First-principles data

VTi6S12 [C2/m, monoclinic] by r²SCAN -> average volume per atom 18.7 Å³ per atom
InCuSe2 [P3m1, trigonal] by PBEsol -> average volume per atom 24.1 Å³ per atom [experimental value: InCuSe2 (I-42d): volume 24.30 Å³/atom (293 K, diffraction)]
Bi2SnMg [I-42d, tetragonal] by r2SCAN+rVV10 -> average volume per atom 37.1 Å³ per atom
PdPt5 [Cmmm, orthorhombic] by LDA -> average volume per atom 14.7 Å³ per atom
C10H13N2O7Re [P-1, triclinic] by r2SCAN+rVV10 -> average volume per atom 9.4 Å³ per atom
NiNbGe [P6_3mc, hexagonal] by r2SCAN+rVV10 -> average volume per atom 14.3 Å³ per atom
SrO2 [I4/mmm, tetragonal] by r2SCAN+rVV10 -> average volume per atom 13.7 Å³ per atom [experimental value: volume 13.76 Å³/atom (diffraction)]
Mg(IO3)2 [P21] by HSE06 -> average volume per atom 15.4 Å³ per atom
IrSF [P3m1, trigonal], at 4 GPa by HSE06+D3 -> average volume per atom 14.5 Å³ per atom
Bi2Se3 [C2/m], no spin by r2SCAN+D4 -> average volume per atom 30.3 Å³ per atom [experimental value: Bi2Se3 (R-3m): volume 28.38 Å³/atom (diffraction)]
Mg5CaAs4 [P-3m1, trigonal] by PET-MAD-S 1.6 (machine-learned potential) -> average volume per atom 22.2 Å³ per atom
Al3In3P5N [P3m1, trigonal] by MS-B86bl -> average volume per atom 21.6 Å³ per atom